DFT results

## CaLa2PdO6 (P2_1/c, monoclinic)
DFT (r2SCAN) results
entropy of lattice vibrations at 50 K: 17 J/(mol K)
entropy of lattice vibrations at 100 K: 59 J/(mol K)
entropy of lattice vibrations at 200 K: 148 J/(mol K)
entropy of lattice vibrations at 298 K: 222 J/(mol K)
entropy of lattice vibrations at 600 K: 377 J/(mol K)
entropy of lattice vibrations at 1000 K: 500 J/(mol K)

## CrRhBr6 (C2, monoclinic)
r2SCAN+U+rVV10 results
entropy of lattice vibrations at 50 K: 41.6 J/(mol K)
entropy of lattice vibrations at 100 K: 112.8 J/(mol K)
entropy of lattice vibrations at 200 K: 222.4 J/(mol K)
entropy of lattice vibrations at 298 K: 296.0 J/(mol K)
entropy of lattice vibrations at 600 K: 431.2 J/(mol K)
entropy of lattice vibrations at 1000 K: 532.0 J/(mol K)

## β-PdZn (P4/mmm, tetragonal)
DFT (r2SCAN) results
entropy of lattice vibrations at 50 K: 7.2 J/(mol K)
entropy of lattice vibrations at 100 K: 25.0 J/(mol K)
entropy of lattice vibrations at 200 K: 53.2 J/(mol K)
entropy of lattice vibrations at 298 K: 71.8 J/(mol K)
entropy of lattice vibrations at 600 K: 105.8 J/(mol K)
entropy of lattice vibrations at 1000 K: 131.2 J/(mol K)

## Ba3B2S6 (C2/c, monoclinic)
r2SCAN+rVV10 results
entropy of lattice vibrations at 50 K: 44 J/(mol K)
entropy of lattice vibrations at 100 K: 123 J/(mol K)
entropy of lattice vibrations at 200 K: 246 J/(mol K)
entropy of lattice vibrations at 298 K: 333 J/(mol K)
entropy of lattice vibrations at 600 K: 506 J/(mol K)
entropy of lattice vibrations at 1000 K: 641 J/(mol K)

## MgSc2SnO6 (R3, rhombohedral)
DFT (r2SCAN) results
entropy of lattice vibrations at 50 K: 5 J/(mol K)
entropy of lattice vibrations at 100 K: 28 J/(mol K)
entropy of lattice vibrations at 200 K: 98 J/(mol K)
entropy of lattice vibrations at 298 K: 164 J/(mol K)
entropy of lattice vibrations at 600 K: 314 J/(mol K)
entropy of lattice vibrations at 1000 K: 435 J/(mol K)

## TiVO4 (Pmn21)
r2SCAN+U results
entropy of lattice vibrations at 50 K: 3.0 J/(mol K)
entropy of lattice vibrations at 100 K: 17.4 J/(mol K)
entropy of lattice vibrations at 200 K: 57.6 J/(mol K)
entropy of lattice vibrations at 298 K: 96.0 J/(mol K)
entropy of lattice vibrations at 600 K: 183.6 J/(mol K)
entropy of lattice vibrations at 1000 K: 255.6 J/(mol K)

## CaAuAs (P6_3/mmc, hexagonal)
DFT (r2SCAN) results
entropy of lattice vibrations at 50 K: 22.5 J/(mol K)
entropy of lattice vibrations at 100 K: 54.6 J/(mol K)
entropy of lattice vibrations at 200 K: 99.0 J/(mol K)
entropy of lattice vibrations at 298 K: 127.5 J/(mol K)
entropy of lattice vibrations at 600 K: 178.8 J/(mol K)
entropy of lattice vibrations at 1000 K: 216.9 J/(mol K)

## TiSe (Pnma)
DFT (r2SCAN) results
entropy of lattice vibrations at 50 K: 3.4 J/(mol K)
entropy of lattice vibrations at 100 K: 16.0 J/(mol K)
entropy of lattice vibrations at 200 K: 40.6 J/(mol K)
entropy of lattice vibrations at 298 K: 58.4 J/(mol K)
entropy of lattice vibrations at 600 K: 91.8 J/(mol K)
entropy of lattice vibrations at 1000 K: 117.0 J/(mol K)

## Ag3NbS4 (P-43m, cubic)
r2SCAN+rVV10 results
entropy of lattice vibrations at 50 K: 56.0 J/(mol K)
entropy of lattice vibrations at 100 K: 118.4 J/(mol K)
entropy of lattice vibrations at 200 K: 216.8 J/(mol K)
entropy of lattice vibrations at 298 K: 286.4 J/(mol K)
entropy of lattice vibrations at 600 K: 419.2 J/(mol K)
entropy of lattice vibrations at 1000 K: 519.2 J/(mol K)

## ZnGeP2 (P-4m2, tetragonal)
DFT (r2SCAN) results
entropy of lattice vibrations at 50 K: 8.4 J/(mol K)
entropy of lattice vibrations at 100 K: 29.6 J/(mol K)
entropy of lattice vibrations at 200 K: 71.6 J/(mol K)
entropy of lattice vibrations at 298 K: 104.4 J/(mol K)
entropy of lattice vibrations at 600 K: 169.2 J/(mol K)
entropy of lattice vibrations at 1000 K: 219.2 J/(mol K)
experiment: ZnGeP2 (I-42d): standard entropy 121.4 J/(mol K)

## TiPtGa (P63/mmc)
DFT (r2SCAN) results
entropy of lattice vibrations at 50 K: 11.7 J/(mol K)
entropy of lattice vibrations at 100 K: 36.9 J/(mol K)
entropy of lattice vibrations at 200 K: 77.7 J/(mol K)
entropy of lattice vibrations at 298 K: 105.3 J/(mol K)
entropy of lattice vibrations at 600 K: 156.0 J/(mol K)
entropy of lattice vibrations at 1000 K: 193.8 J/(mol K)

## CsSnSe3 (P-1, triclinic)
r2SCAN+rVV10 results
entropy of lattice vibrations at 50 K: 50.0 J/(mol K)
entropy of lattice vibrations at 100 K: 106.0 J/(mol K)
entropy of lattice vibrations at 200 K: 180.5 J/(mol K)
entropy of lattice vibrations at 298 K: 228.0 J/(mol K)
entropy of lattice vibrations at 600 K: 313.5 J/(mol K)
entropy of lattice vibrations at 1000 K: 377.0 J/(mol K)

## Cs2Au2SnS4 (Fddd, orthorhombic)
r2SCAN+rVV10 results
entropy of lattice vibrations at 50 K: 87.3 J/(mol K)
entropy of lattice vibrations at 100 K: 178.2 J/(mol K)
entropy of lattice vibrations at 200 K: 299.7 J/(mol K)
entropy of lattice vibrations at 298 K: 381.6 J/(mol K)
entropy of lattice vibrations at 600 K: 532.8 J/(mol K)
entropy of lattice vibrations at 1000 K: 646.2 J/(mol K)

## LaYO2Te (I4mm, tetragonal)
DFT (r2SCAN) results
entropy of lattice vibrations at 50 K: 18.5 J/(mol K)
entropy of lattice vibrations at 100 K: 52.0 J/(mol K)
entropy of lattice vibrations at 200 K: 107.0 J/(mol K)
entropy of lattice vibrations at 298 K: 148.5 J/(mol K)
entropy of lattice vibrations at 600 K: 229.0 J/(mol K)
entropy of lattice vibrations at 1000 K: 291.5 J/(mol K)

## Ti2Pd2GaBi (I-42d, tetragonal)
DFT (r2SCAN) results
entropy of lattice vibrations at 50 K: 19.8 J/(mol K)
entropy of lattice vibrations at 100 K: 67.2 J/(mol K)
entropy of lattice vibrations at 200 K: 147.6 J/(mol K)
entropy of lattice vibrations at 298 K: 202.2 J/(mol K)
entropy of lattice vibrations at 600 K: 303.6 J/(mol K)
entropy of lattice vibrations at 1000 K: 379.2 J/(mol K)

## BaZnV2O7 (P2_1/c, monoclinic)
DFT (r2SCAN) results
entropy of lattice vibrations at 50 K: 29 J/(mol K)
entropy of lattice vibrations at 100 K: 80 J/(mol K)
entropy of lattice vibrations at 200 K: 176 J/(mol K)
entropy of lattice vibrations at 298 K: 252 J/(mol K)
entropy of lattice vibrations at 600 K: 412 J/(mol K)
entropy of lattice vibrations at 1000 K: 544 J/(mol K)

## Ca2MnAlSe5 (Cmc2_1, orthorhombic)
DFT (r2SCAN) results
entropy of lattice vibrations at 50 K: 43.2 J/(mol K)
entropy of lattice vibrations at 100 K: 123.3 J/(mol K)
entropy of lattice vibrations at 200 K: 246.6 J/(mol K)
entropy of lattice vibrations at 298 K: 328.5 J/(mol K)
entropy of lattice vibrations at 600 K: 480.6 J/(mol K)
entropy of lattice vibrations at 1000 K: 594.0 J/(mol K)

## Pd7Cu (Fm-3m, cubic)
DFT (r2SCAN) results
entropy of lattice vibrations at 50 K: 28.0 J/(mol K)
entropy of lattice vibrations at 100 K: 100.0 J/(mol K)
entropy of lattice vibrations at 200 K: 213.6 J/(mol K)
entropy of lattice vibrations at 298 K: 288.0 J/(mol K)
entropy of lattice vibrations at 600 K: 424.0 J/(mol K)
entropy of lattice vibrations at 1000 K: 525.6 J/(mol K)

## Ta2FePtSn2 (I-42d, tetragonal)
DFT (r2SCAN) results
entropy of lattice vibrations at 50 K: 17.4 J/(mol K)
entropy of lattice vibrations at 100 K: 64.2 J/(mol K)
entropy of lattice vibrations at 200 K: 144.6 J/(mol K)
entropy of lattice vibrations at 298 K: 199.2 J/(mol K)
entropy of lattice vibrations at 600 K: 300.6 J/(mol K)
entropy of lattice vibrations at 1000 K: 376.2 J/(mol K)

## MgCdS2 (R-3m, rhombohedral)
DFT (r2SCAN) results
entropy of lattice vibrations at 50 K: 11.6 J/(mol K)
entropy of lattice vibrations at 100 K: 40.0 J/(mol K)
entropy of lattice vibrations at 200 K: 90.8 J/(mol K)
entropy of lattice vibrations at 298 K: 126.8 J/(mol K)
entropy of lattice vibrations at 600 K: 193.6 J/(mol K)
entropy of lattice vibrations at 1000 K: 244.0 J/(mol K)

## PdCrSnO6 (P4_2nm, tetragonal)
DFT (r2SCAN) results
entropy of lattice vibrations at 50 K: 5.4 J/(mol K)
entropy of lattice vibrations at 100 K: 27.0 J/(mol K)
entropy of lattice vibrations at 200 K: 88.2 J/(mol K)
entropy of lattice vibrations at 298 K: 144.9 J/(mol K)
entropy of lattice vibrations at 600 K: 276.3 J/(mol K)
entropy of lattice vibrations at 1000 K: 384.3 J/(mol K)

## Zn(AsF6)F (Imma, orthorhombic)
DFT (r2SCAN) results
entropy of lattice vibrations at 50 K: 29.7 J/(mol K)
entropy of lattice vibrations at 100 K: 74.7 J/(mol K)
entropy of lattice vibrations at 200 K: 153.9 J/(mol K)
entropy of lattice vibrations at 298 K: 218.7 J/(mol K)
entropy of lattice vibrations at 600 K: 355.5 J/(mol K)
entropy of lattice vibrations at 1000 K: 465.3 J/(mol K)

## BiSeI (Pnma, orthorhombic)
r2SCAN+rVV10 results
entropy of lattice vibrations at 50 K: 33.3 J/(mol K)
entropy of lattice vibrations at 100 K: 70.5 J/(mol K)
entropy of lattice vibrations at 200 K: 117.3 J/(mol K)
entropy of lattice vibrations at 298 K: 146.1 J/(mol K)
entropy of lattice vibrations at 600 K: 198.0 J/(mol K)
entropy of lattice vibrations at 1000 K: 236.1 J/(mol K)
experiment: standard entropy 147.4 J/(mol K) (powder, 298 K, EMF of concentration cells)

## Ba10Bi4O3 (I4/mmm, tetragonal)
r2SCAN+rVV10 results
entropy of lattice vibrations at 50 K: 184 J/(mol K)
entropy of lattice vibrations at 100 K: 394 J/(mol K)
entropy of lattice vibrations at 200 K: 656 J/(mol K)
entropy of lattice vibrations at 298 K: 819 J/(mol K)
entropy of lattice vibrations at 600 K: 1112 J/(mol K)
entropy of lattice vibrations at 1000 K: 1326 J/(mol K)